Experimental results

composition	unit cell volume (measured) [Å³]
Ba2CaReO6 (Fm-3m, Z = 4, diffraction)	586.6
TbC6P2O11N3H10 (C2/c, 132 atoms per cell, 103 K, diffraction)	1386
CrN (Fm-3m, 8 atoms per cell, X-ray diffraction)	70.96
C13H20Br2O5 (P1, 40 atoms per cell, 173 K, diffraction)	398.9
Ta4AlC3 (β (413 MAX phase), P63/mmc, 16 atoms per cell)	195.6
Fe2SiO4 (olivine, Pnma, 28 atoms per cell, 10 K, Pbnm setting, neutron powder diffraction)	306.1
Rb2TcF6 (K2GeF6 type, P-3m1, Z = 1)	148.9
PuSn3 (Pm-3m, 4 atoms per cell, diffraction)	99.25
C16H18N2O9 (P1, 45 atoms per cell, 296 K, diffraction)	433.4
MgCo2 (C14, P63/mmc, 12 atoms per cell)	162.6
V2Co2O7 (P21/c, 44 atoms per cell, diffraction)	515.1
Nb3Os (Cr3Si type (A15), Pm-3n, Z = 2)	135.5
H14RuS2N4O6 (P21/c, Z = 2, diffraction)	463
K2MoI4O14 (C2/c, 84 atoms per cell, 293 K, diffraction)	1366
CsN3 (I4/mcm, 16 atoms per cell, 295 K, synchrotron powder XRD)	347.1
CuGaSe2 (chalcopyrite, I-42d, 16 atoms per cell)	342.9